Within MACE-MPA-0 (machine-learned potential), La2Ni4CoSi3 (#115) is found to have an average volume per atom of 16 Å³/atom. Sr2Rh2Al (C2/c) was studied in r²SCAN, where its average volume per atom equals 23 Å³/atom. Within GGA-PBEsol, AuSn2 (#58) (under biaxial strain of +4.5% in the (010) plane) is found to have an average volume per atom of 25 Å³/atom. Experiment gives unstrained AuSn2 (Pbca) a volume of 23.88 Å³/atom (diffraction). TlMn2Cl5 (Cmcm) was studied in r²SCAN+U+rVV10, where its average volume per atom equals 24 Å³/atom. Within r²SCAN, Nb3Ru4In (#166) is found to have an average volume per atom of 16 Å³/atom. Within GGA-PBEsol, CoCu3Sn4 (#123) is found to have an average volume per atom of 17 Å³/atom. Within r²SCAN+rVV10, SrLaGaS4 (#11) is found to have an average volume per atom of 24 Å³/atom. Mo3Mg (#223) was studied in r²SCAN, where its average volume per atom equals 16 Å³/atom.